cubic Hf3N4 (I-43d)
functional: MACE-MPA-0 (machine-learned potential)
cell volume per atom: 10.7 Å3/atom
expt.: volume = 10.75 Å³/atom (diffraction)

In$_4$AlGaP$_2$As$_4$ (P1)
functional: r²SCAN
cell volume per atom: 25.5 Å3/atom

HoNb$_2$Ru$_4$Ge$_2$ (P4/mmm)
functional: GGA-PBE
cell volume per atom: 17.3 Å3/atom

LaTc2Si2 (I4/mmm)
functional: r²SCAN
cell volume per atom: 18.4 Å3/atom